Q: What does r2SCAN+SOC give for ZrFeRhGa(110) surface (F-43m) (film 4.3 angstroms in thickness)?
A: The calculated band gap is 0.00 eV.

Q: What does the study of a defect (r2SCAN+rVV10, along one configuration coordinate) give for gold replacing indium (Au_In) in beta-InSe?
A: The width of the defect's emission band at half its height, at 300 K is 0.30 eV and the defect's Huang-Rhys factor is 21.6.

Q: What does LAK give for MgBe2S3(010) surface (Cc) (film 10.9 angstroms in thickness) (remark: doubtful: it includes the strain energy of another functional's geometry)?
A: The surface energy is 0.67 J/m2.

Task: estimate the PBEsol+DMFT result for Zr2NiGa3 (R-3m).
Answer: largest lasting moment of a d shell in the paramagnet 0.130 μB, largest instantaneous moment of a d shell 1.032 μB and mass enhancement of the quasiparticles 1.108

Task: estimate the r2SCAN result for Zr5GaBi3 (P63/mcm).
Answer: mean interband ε2 from 800 to 2500 nm 43

Q: What does r2SCAN give for Ti6Ga5Al (C2/m)?
A: The reflectance (450 nm) is 47 %, the reflectance (550 nm) is 47 %, the reflectance (633 nm) is 49 % and the reflectance (650 nm) is 49 %.

Task: estimate the r2SCAN result for TaO2 (I41/amd).
Answer: states at the Fermi level per eV per atom of its element (Ta 5d) 0.50 and states at the Fermi level per eV per atom of its element (O 2p) 0.061

Q: What does r2SCAN with HSE06 band edges give for Ag on Hg's site in Ag2HgGeS4 (Pc) (in the growth that favours it most) (remark: further charges may be stable)?
A: The formation energy with Fermi level at valence band top (charge -1) is 0.85 eV.

Task: estimate the r2SCAN+rVV10 result for amorphous 78.6In2O3·21.4SiO2 (remark: a learned potential made the glass).
Answer: density 6.35 g/cm³

Q: What does r2SCAN+SOC give for Ti2NbCu (Fm-3m) (keeping the Ti2NbPd lattice)?
A: The calculated band gap is 0.00 eV.

Q: What does r2SCAN give for Hf4InC2Bi (P-6m2)?
A: The mean Bader charge (Hf) is 1.63 e, the mean Bader charge (In) is -0.94 e, the mean Bader charge (C) is -2.31 e and the mean Bader charge (Bi) is -0.94 e.

Task: estimate the r2SCAN result for MgRuPtSn (Pmmm).
Answer: net spin moment (with spin-orbit coupling) 0.00 μB per formula unit

Task: estimate the r2SCAN+rVV10 result for LiBiNpS4 (Imma).
Answer: magnetic moment 0.00 μB/atom

Q: What does r2SCAN + SOC give for electrons as charge carriers in gunningite (ZnSO4·H2O)?
A: The Seebeck coefficient at 900 K (doping 1e+18 per cm³) is -548 μV/K, the Seebeck coefficient at 900 K (doping 1e+19 per cm³) is -351 μV/K and the Seebeck coefficient at 900 K (doping 1e+20 per cm³) is -167 μV/K.

Q: What does r2SCAN give for CuPdO2 (Pmna) (at 300 K)?
A: The lattice thermal conductivity is 60 W/(m K), the isotopically pure lattice thermal conductivity is 64 W/(m K), the lattice thermal conductivity in 100 nm grains is 24 W/(m K), the lattice thermal diffusivity is 22 mm²/s, the isochoric heat capacity is 2.77 MJ/(m³ K) and the heat capacity weighted anharmonic linewidth percent of frequency is 0.55.

Task: estimate the r2SCAN+rVV10 result for La2IrCl (R-3m).
Answer: field gradient's asymmetry (La) 0.00, field gradient Vzz (Cl) -0.19 ×10²¹ V/m² and field gradient's asymmetry (Cl) 0.00

Task: estimate the r2SCAN result for BeP2 (P21/c).
Answer: formation energy -0.35 eV/atom

Q: What does HSE06 give for HoNi2B2C (I4/mmm)?
A: The magnetic moment is 0.74 μB/atom.
When it is measured, the saturation moment per atom is 1.667 μB (single crystal, in a saturating field, 2 K, SQUID magnetisation).

Task: estimate the HISS result for NaCl-type YbTe (structure relaxed with r2SCAN+rVV10).
Answer: calculated least direct gap 1.96 eV

Q: What does HSE06 give for PtAuF6 (P-1)?
A: The sizes of the largest moments within atomic spheres (Au) is 0.62 μB.

Q: What does G0W0 from r2SCAN give for Mg2Zr2Ti (I4/mmm)?
A: The lifetime of electrons at 2 eV by G0W0 is 4.9 fs, the inelastic mean free path of electrons at 2 eV by G0W0 is 2.0 nm, the inelastic mean free path of electrons at 5 eV by G0W0 is 0.5 nm, the lifetime of holes at 2 eV by G0W0 is 3.0 fs and the inelastic mean free path of holes at 2 eV by G0W0 is 1.0 nm.

Task: estimate the r2SCAN result for Sc5Mg2Rh2Ga (P4/mbm).
Answer: absorption of a small sphere in water (400 to 700 nm) 19 μm²/μm³ and absorption of a small sphere in water (700 to 1350 nm) 6.9 μm²/μm³

Task: estimate the PBEsol result for WRu2Zn (P4/mmm).
Answer: bulk modulus 256 GPa

Q: What does r2SCAN give for chalcopyrite AgAlSe2?
A: The rms displacement along one axis at 298 K (Ag) is 0.179 Å, the rms displacement along one axis at 298 K (Al) is 0.110 Å and the rms displacement along one axis at 298 K (Se) is 0.121 Å.

Q: What does r2SCAN+U+rVV10 give for Tl2BaMoCl8 (P2/m)?
A: The energy above hull is 113 meV/atom, the density is 4.28 g/cm³ and the formation energy with spin-orbit coupling is -1.492 eV/atom.

Task: estimate the HSE06 result for Zn16Hf15WO48 (R3) (remark: the magnetic order is undecided).
Answer: largest atomic moment 0.94 μB and magnetisation 0.03 T

Q: What does r2SCAN+rVV10 give for Na3SbSe3 (P213)?
A: The bulk modulus is 24 GPa.

Task: estimate the PBEsol result for CuAlF6 (P-3) (-1.6% isotropic strain within the (0001) plane) (remark: doubtful).
Answer: largest spin moment on one atom 0.957 μB, energy relative to the unstrained cell 1.773 meV/atom and mean in-plane stress, positive in tension -0.947 GPa

Q: What does HSE06 give for LaRu2Ga2C (P4/mmm) (remark: without LO-TO splitting)?
A: The highest zone-center phonon is 457 cm-1.

Q: What does r2SCAN give for NbSe4 (P4/mcc)?
A: The colour CIELAB (L*) is 67, the colour CIELAB (a*) is 2, the colour CIELAB (b*) is -4 and the colour CIELAB (C*) is 4.

Task: estimate the r2SCAN result for TiNb2Au (P4/mmm).
Answer: plasma frequency 5.13 eV, rms Fermi velocity 4.09 ×10⁵ m/s, resistivity times mean free path 8.42 ×10⁻¹⁶ Ω m², lowest plasma frequency 4.07 eV, highest plasma frequency 5.58 eV and resistivity times mean free path along best axis 7.30 ×10⁻¹⁶ Ω m²

Task: estimate the r2SCAN result for Ti2Ni2SnSb (I-42d) (remark: metallic, and in good metals electrons carry most of the heat).
Answer: bulk over shear modulus 1.87, longitudinal sound speed 5.69 km/s, transverse sound speed 3.18 km/s, mean sound speed 3.54 km/s, Debye temperature 409 K and minimum lattice thermal conductivity 1.0 W/(m K)